Calculated properties

At the r²SCAN level, GaPO4 (C2221) shows a bulk elastic modulus of 19 GPa.

At the HSE level, tetradymite-type Sb2Te2Se shows a theoretical Eg (direct) of 0.35 eV. Experimentally, it has a band gap of 0.34 eV (296 K, optical transmission).

According to PET-OMat-S (machine-learned potential), rhombohedral TaNbMoC2 (R3m) has a bulk elastic modulus of 265 GPa.

According to r²SCAN+rVV10, 1T-lithium vanadium disulfide has a ρ of 3.26 g/cm3, an energy relative to competing phases of -26 meV/atom, a cohesive energy Ec of 4.56 eV per atom and a density of states at the Fermi energy of 0.15 per eV per atom.

At the r²SCAN level, MnPt (I41/amd) shows a ΔHf of -0.7 eV per atom.

At the GGA-PBEsol level, tetragonal ordered PtTe0.25S0.75 (I-42m) (remark: doubtful: the cell and its end members may not have kept one structure) shows a mixing energy relative to PtS and PtTe in the P42/mmc structure of 85.13 meV/atom.

According to GGA-PBE, monoclinic Nd2RuOs3B4 (C2) has a shear modulus of 60 GPa and an E of 163 GPa.

According to GGA-PBEsol, hexagonal TaMoN2 (P-6m2) has a lowest zone-center optical phonon frequency (negative if imaginary) of 157.0 cm⁻¹ and a mean free path of electrons at 300 K of 3.181 nm.